BEEF-vdW gives C10H9NO2 [P2_1] a cell volume per atom of 10.5 Å3/atom. Experiment gives it a volume of 9.85 Å³/atom (294 K, diffraction).